Computed values

indium gallium arsenide InGa2As3 (Cc), arsenic antisite on the indium site (As_In) by r2SCAN+rVV10 with HSE06 band edges => (+2/+1) CTL above the VBM 0.28 eV, (+2/+1) CTL below the CBM 0.72 eV, (+1/0) CTL above the VBM 0.66 eV, (+1/0) CTL below the CBM 0.35 eV
Fddd Sc2S3(001) on Fm-3m Ar(110) by r2SCAN+rVV10 => ideal work of separation (W_sep) 0.237 J/m², smallest cross-interface atomic separation 3.04 Å, interfacial dipole energy 0.726 eV
Al3Ga3Sb4As2 (P3m1) by DFT-PBEsol (remark: without LO-TO splitting) => ω_max(Γ) 351 cm⁻¹
CaCuTeO5 (C2/c) by r2SCAN+U => Neel temperature 11 K, MFA critical temperature Tc 19 K, Weiss temperature -22 K, magnon energy bandwidth 10 meV, maximum magnon velocity v_max 5.8 km s⁻¹, minimum magnon velocity v_min 2.0 km s⁻¹
Mg-Y-Al compound MgYAl4, (100)-oriented film, ~9 Å thick ({11-20} of the parent hexagonal lattice), outermost Mg replaced by Zn by HSEsol => work function Φ 4.12 eV
non-crystalline 95ZrO2-5SrO (mol%) by r2SCAN with HSE06's shift (remark: a learned potential made the glass) => calculated Tauc gap 5.11 eV, n (λ = 633 nm) 2.175
ZnMnSe2 (P3m1) by r2SCAN and PBEsol+U => highest polar LO phonon frequency 251 cm⁻¹
cesium uranium selenide CsUSe2 (R-3m) by r2SCAN+rVV10 => density of states at the Fermi level 0.10 per eV per atom
ScHfCo (C2/m) by DFT-r2SCAN => stiffness matrix element C44 49.4 GPa, stiffness matrix element C55 56.0 GPa, stiffness matrix element C66 46.3 GPa, stiffness matrix element C15 5.2 GPa, stiffness matrix element C25 -4.6 GPa, stiffness matrix element C35 10.5 GPa
Sc3Au2Ga (P4/mmm) by DFT-r2SCAN => lightness in the CIE L*a*b* color space 75, CIE a* 2, b* coordinate in CIELAB colour space 6, C* value in CIELAB color space 6
potassium gold hydride KAuH (C2/m) by DFT-r2SCAN => E above hull 32 meV atom⁻¹, cohesive energy of the solid 2.50 eV atom⁻¹, theoretical density 5.46 g cm⁻³, formation energy per atom including spin-orbit coupling -0.287 eV atom⁻¹
modified pyrochlore RbFe2F6 by r2SCAN+U => atomic volume 14.7 Å³/atom; vs experiment: volume = 14.78 Å³/atom (296 K, diffraction)